At the r2SCAN meta-GGA level, Ho5Ir3 (P6_3/mcm, No. 193) shows a volume of 22.6 Å³ per atom.
According to r2SCAN meta-GGA, Ni5Si3 (Pbam, No. 55) has a volume of 10.7 Å³ per atom.
At the r2SCAN+U level, TlNpSn2Cl8 (P-1) shows a volume of 32.6 Å³ per atom.
At the r2SCAN meta-GGA level, YFe2AsN (Cmcm, No. 63) shows a volume of 14.1 Å³ per atom.
According to TM, Au7Cu (Fmmm) has a volume of 16.5 Å³ per atom.
At the MS0 level, Rb2LiIrO6 (Fm-3m, No. 225) shows a volume of 14.0 Å³ per atom.
At the PET-MAD-S 1.6 (machine-learned potential) level, La2Pt2Mg (C2/m, No. 12) shows a volume of 23.9 Å³ per atom.
At the BLYP level, BaSn2Te3 (P-3m1, No. 164) shows a volume of 39.4 Å³ per atom.
According to rVV10, Sn2VMo2Te10 (P-3m1) has a volume of 28.9 Å³ per atom.
At the r2SCAN meta-GGA level, Ag4In3Sn2 (C2/m) shows a volume of 23.1 Å³ per atom.
At the r2SCAN+U level, Sc2GaTiO5 (Cm) shows a volume of 13.4 Å³ per atom.
Measurements on FeGe (P213) find a volume of 12.89 Å³/atom (diffraction). According to r2SCAN meta-GGA, kagome FeGe has a volume of 14.7 Å³ per atom.
At the r2SCAN meta-GGA level, SrZn3Al2 (P6/mmm, No. 191) shows a volume of 19.0 Å³ per atom.
At the TM level, BaAu3Cu2 (P6/mmm, No. 191) shows a volume of 19.3 Å³ per atom.
At the r2SCAN meta-GGA level, TaNb2N (Cmmm) shows a volume of 14.9 Å³ per atom.
According to r2SCAN meta-GGA, Dy5Hg2Sn (I4/mcm, No. 140) has a volume of 27.4 Å³ per atom.
In experiments on K2MnTe2 (Ibam), the volume is 36.25 Å³/atom (diffraction). According to r2SCAN+rVV10, K2MnTe2 (Ibam, No. 72) has a volume of 35.5 Å³ per atom.
According to HISS+SOC, BaSr2Cd2O5 (C2/m, No. 12) has a volume of 15.9 Å³ per atom.
According to r2SCAN meta-GGA, Mg2SnSiP4 (I-4, No. 82) has a volume of 22.8 Å³ per atom.
At the r2SCAN meta-GGA level, Y3Ga2 (I4/mcm) shows a volume of 25.2 Å³ per atom.
According to r2SCAN meta-GGA, PrMoO4Br (P-1) has a volume of 19.4 Å³ per atom.
According to r2SCAN+rVV10, NaTl2Br3 (Immm, No. 71) has a volume of 32.4 Å³ per atom.
At the rVV10 level, Co2AlSi (Fm-3m, No. 225) (alternating spin-up and spin-down (001) planes) shows a volume of 11.1 Å³ per atom.
According to r2SCAN+rVV10, Zn5CN2 (P1, No. 1) has a volume of 13.6 Å³ per atom.
At the r2SCAN meta-GGA level, L21 Fe2HfSi shows a volume of 12.5 Å³ per atom.
According to MACE-MPA-0 (machine-learned potential), RbK2LuBr6 (R3, No. 146) has a volume of 41.1 Å³ per atom.
According to r2SCAN meta-GGA, Zr2CrCo3 (R-3m, No. 166) has a volume of 14.5 Å³ per atom.
At the r2SCAN+U level, Mn2ThO6 (C2/m, No. 12) shows a volume of 12.2 Å³ per atom.
At the r2SCAN meta-GGA level, NiCuAl3 (Cmcm, No. 63) shows a volume of 14.0 Å³ per atom.
At the r2SCAN meta-GGA level, Zn2TeO4F2 (P4_2/mnm, No. 136) shows a volume of 11.4 Å³ per atom.
At the r2SCAN+rVV10 level, Rb4PdPtAs2 (C2/m, No. 12) shows a volume of 29.7 Å³ per atom.
At the r2SCAN meta-GGA level, MnGeSi2N5 (C2/m, No. 12) shows a volume of 11.2 Å³ per atom.